Compound; Symmetry; Theory; μ_spin(Cr) [μ_B]; experimental value
spinel cadmium chromium sulfide; Fd-3m, No. 227; vdW-DF-cx; 2.71; ordered moment = 3 μB (normal cubic spinel, single crystal, for Cr, 2 K, SQUID magnetometry)